Q: What does HSE06 give for MnSr₂TeO₆ (P2₁/c, #14)?
A: The largest sphere-integrated Mn moment magnitude is 4.21 μ_B.

Q: What does HSE06 give for V₃SeBr₇ (Cm, #8)?
A: The largest sphere-integrated V moment magnitude is 1.87 μ_B.

Task: estimate the HSE06 result for potassium calcium nickel chloride (KCaNiCl₆) (C2, #5).
Answer: largest sphere-integrated Ni moment magnitude 1.04 μ_B

Task: estimate the HSE06 result for potassium cadmium beryllium fluoride (KCdBe₂F₈) (C2/m, #12).
Answer: largest sphere-integrated F moment magnitude 0.42 μ_B

Task: estimate the HSE06 result for VPO4·H2O (C2/c).
Answer: largest sphere-integrated V moment magnitude 1.53 μ_B

Task: estimate the HSE06 result for WTlH₂Cl₈ (P1̄, #2).
Answer: largest sphere-integrated W moment magnitude 0.59 μ_B

Q: What does HSE06 give for radium protactinium oxide (RaPaO₃) (Pnma, #62)?
A: The largest sphere-integrated Pa moment magnitude is 0.78 μ_B.

Q: What does HSE06 give for copper magnesium cobalt fluoride (CuMgCoF₆) (C2/c, #15)?
A: The largest sphere-integrated Co moment magnitude is 2.63 μ_B and the largest sphere-integrated Cu moment magnitude is 0.84 μ_B.

Task: estimate the HSE06 result for Cs3Ca2InCl9 (P-3m1).
Answer: largest sphere-integrated In moment magnitude 0.34 μ_B

Task: estimate the HSE06 result for C₅H₈BrCuF₂NO₂ (P2₁/m, #11).
Answer: largest sphere-integrated Cu moment magnitude 0.80 μ_B

Q: What does HSE06 give for yttrium manganese fluoride (YMnF₅) (C2/c, #15)?
A: The largest sphere-integrated Mn moment magnitude is 4.22 μ_B.

Task: estimate the HSE06 result for ReF6 (Pnma).
Answer: largest sphere-integrated Re moment magnitude 0.44 μ_B

Task: estimate the HSE06 result for silver iron vanadium oxide (AgFeV₂O₇) (P1̄, #2).
Answer: largest sphere-integrated Fe moment magnitude 4.02 μ_B

Task: estimate the HSE06 result for copper scandium oxide (Cu₆ScO₈) (Fm3̄m, #225).
Answer: largest sphere-integrated Cu moment magnitude 0.70 μ_B and largest sphere-integrated O moment magnitude 0.19 μ_B

Task: estimate the HSE06 result for Nb3Se4S2 (P3m1).
Answer: largest sphere-integrated Nb moment magnitude 0.59 μ_B

Q: What does HSE06 give for NiTi₃V₂P₆O₂₄ (R3, #146)?
A: The largest sphere-integrated V moment magnitude is 2.31 μ_B and the largest sphere-integrated Ni moment magnitude is 1.74 μ_B.

Q: What does HSE06 give for cubic BaFeO3 (Pm-3m)?
A: The largest sphere-integrated Fe moment magnitude is 3.62 μ_B.

Task: estimate the HSE06 result for T-phase bismuth ferrite.
Answer: largest sphere-integrated Fe moment magnitude 3.77 μ_B and largest sphere-integrated O moment magnitude 0.24 μ_B
In experiments on BiFeO3 (rhombohedrally distorted perovskite, R3c), the ordered moment is 4.11 μB (single crystal, for Fe).

Q: What does HSE06 give for calcium silver zinc fluoride (CaAgZnF₆) (P4₂nm, #102)?
A: The largest sphere-integrated Ag moment magnitude is 0.64 μ_B.

Task: estimate the HSE06 result for VMnSb₂O₈ (Cmmm, #65).
Answer: largest sphere-integrated Mn moment magnitude 3.38 μ_B and largest sphere-integrated V moment magnitude 1.54 μ_B

Q: What does HSE06 give for KFeAsF6 (C2)?
A: The largest sphere-integrated Fe moment magnitude is 3.37 μ_B.

Q: What does HSE06 give for magnesium aluminum vanadium oxide (MgAl₂VO₆) (P1, #1)?
A: The largest sphere-integrated V moment magnitude is 0.77 μ_B.

Q: What does HSE06 give for silver titanium telluride (AgTi₄Te₈) (F4̄3m, #216)?
A: The largest sphere-integrated Ti moment magnitude is 0.73 μ_B.

Task: estimate the HSE06 result for bismuth iron fluoride (Bi₂FeF₈) (C2/m, #12).
Answer: largest sphere-integrated Fe moment magnitude 3.52 μ_B

Q: What does HSE06 give for Ca2CoWO6 (C2/m)?
A: The largest sphere-integrated Co moment magnitude is 2.62 μ_B.

Task: estimate the HSE06 result for manganese tungsten oxide (Mn₃WO₆) (R3, #146).
Answer: largest sphere-integrated Mn moment magnitude 4.21 μ_B
Experimentally, it has an ordered moment of 4.4 μB (Ni3TeO6-type, for Mn, 5 K, neutron powder diffraction).

Q: What does HSE06 give for MgAl₂P₃O₁₂ (Cc, #9)?
A: The largest sphere-integrated O moment magnitude is 0.29 μ_B.

Task: estimate the HSE06 result for Li₂MnCO₇P (P2₁/m, #11).
Answer: largest sphere-integrated Mn moment magnitude 3.33 μ_B

Task: estimate the HSE06 result for MoK₂Cl₂F₄ (C2/m, #12).
Answer: largest sphere-integrated Mo moment magnitude 1.05 μ_B

Q: What does HSE06 give for RhRb₂Br₂F₄ (I4/mmm, #139)?
A: The largest sphere-integrated Rh moment magnitude is 0.65 μ_B.

Task: estimate the HSE06 result for Mn2Ti2O5Br2 (I4/mmm).
Answer: largest sphere-integrated Mn moment magnitude 4.32 μ_B